Crystal & Symmetry & expt. & Theory & Result \\
\hline
rhombohedral Pu$_7$AsCl$_{12}$ & R$\bar{3}$ & - & r²SCAN+U & μ_0M_s 0.72 T; spin polarization at E$_F$ 100 % \\
hexagonal YCo$_4$Al & P$\bar{6}$m2 & YCo4Al (alloy, P6/mmm): saturation moment per atom 0.7 μB (4 K, magnetisation to 9 T) & DFT (r2SCAN) & μ_0M_s 0.74 T; spin polarization at E$_F$ -42 % \\
triclinic Ca$_4$Zn$_3$FeSi$_8$O$_{24}$ & P1 & - & r²SCAN+U & μ_0M_s 0.10 T \\
tetragonal Y$_4$Ag$_3$ & I4/mmm & - & DFT (r2SCAN) & μ_0M_s 0.16 T; spin polarization at E$_F$ 22 % \\
monoclinic CsK$_2$MnCl$_6$ & P2$_1$/c & - & r²SCAN+U+rVV10 & μ_0M_s 0.16 T \\
rhombohedral CaPuBr$_6$ & R$\bar{3}$ & - & r²SCAN+U & μ_0M_s 0.17 T \\
triclinic Mn$_5$V(PO$_4$)$_6$ & P1 & - & r²SCAN+U & μ_0M_s 0.054 T \\
triclinic Sr$_5$Ca$_3$Mn$_3$Ti$_5$O$_{24}$ & P1 & - & r²SCAN+U & μ_0M_s 0.077 T \\
MnAu7 & I4/mmm & - & DFT (r2SCAN) & μ_0M_s 0.38 T; spin polarization at E$_F$ 1 % \\
Ni3AuC & Pm-3m & - & DFT (r2SCAN) & μ_0M_s 0.19 T; spin polarization at E$_F$ 31 % \\
tetragonal Mg$_{30}$ZnCoO$_{32}$ & P4/mmm & - & r²SCAN+U & μ_0M_s 0.059 T \\
tetragonal Ca$_3$Cu$_2$V$_3$O$_{12}$ & I4$_1$/acd & - & r²SCAN+U & μ_0M_s 0.049 T; spin polarization at E$_F$ -100 % \\
rhombohedral EuSn$_2$P$_2$ & R$\bar{3}$m & - & r²SCAN+rVV10 & μ_0M_s 0.66 T; spin polarization at E$_F$ 78 % \\
cubic BaMg$_3$Au & Pm$\bar{3}$m & - & DFT (r2SCAN) & μ_0M_s 0.072 T; spin polarization at E$_F$ 29 % \\
triclinic PbV$_2$(P$_2$O$_7$)$_2$ & P$\bar{1}$ & - & r²SCAN+U & μ_0M_s 0.18 T \\
cubic elpasolite Cs$_2$NaEuF$_6$ & - & - & DFT (r2SCAN) & μ_0M_s 0.37 T \\
orthorhombic CsRbAgF$_4$ & Cmcm & - & DFT (r2SCAN) & μ_0M_s 0.083 T; spin polarization at E$_F$ -85 % \\
monoclinic FeCo$_6$ & C2/m & - & DFT (r2SCAN) & μ_0M_s 2.15 T; spin polarization at E$_F$ -69 % \\
GaV4S8 & F-43m & saturation moment per atom 0.062 μB & DFT (r2SCAN) & μ_0M_s 0.26 T; spin polarization at E$_F$ -100 % \\
monoclinic Hf$_2$VPd$_4$As$_4$ & Pm & - & DFT (r2SCAN) & μ_0M_s 0.085 T; spin polarization at E$_F$ 52 % \\
trigonal CaLaIrO$_6$ & P$\bar{3}$1c & - & DFT (r2SCAN) & μ_0M_s 0.18 T; spin polarization at E$_F$ 100 % \\
tetragonal HfNbNi$_2$Si$_4$ & P4mm & - & DFT (r2SCAN) & μ_0M_s 0.13 T; spin polarization at E$_F$ 11 % \\
trigonal Rb$_3$NaCa$_2$F$_9$ & P$\bar{3}$m1 & - & DFT (r2SCAN) & μ_0M_s 0.044 T; spin polarization at E$_F$ -100 % \\
tetragonal K$_2$MnBr$_5$ & I4mm & - & r²SCAN+U+rVV10 & μ_0M_s 0.18 T \\
V13Fe3 & Amm2 & - & DFT (r2SCAN) & μ_0M_s 0.061 T; spin polarization at E$_F$ -20 % \\
monoclinic Y$_8$PdCu$_2$ & C2/m & - & DFT (r2SCAN) & μ_0M_s 0.035 T; spin polarization at E$_F$ -2 % \\
hexagonal EuPt$_4$B & P6/mmm & - & DFT (r2SCAN) & μ_0M_s 0.79 T; spin polarization at E$_F$ 64 % \\
triclinic KWF$_6$ & P$\bar{1}$ & - & r²SCAN+U & μ_0M_s 0.098 T \\
orthorhombic CaNi$_5$P$_2$ & Immm & - & DFT (r2SCAN) & μ_0M_s 0.065 T; spin polarization at E$_F$ -9 % \\
Ti3NbFe & C2/m & - & DFT (r2SCAN) & μ_0M_s 0.032 T; spin polarization at E$_F$ -6 % \\
V3Ru4Ga & Pmmm & - & DFT (r2SCAN) & μ_0M_s 0.15 T; spin polarization at E$_F$ 68 % \\
rhombohedral La$_2$Mn$_2$Ni$_{15}$ & R$\bar{3}$m & - & DFT (r2SCAN) & μ_0M_s 0.69 T; spin polarization at E$_F$ -58 % \\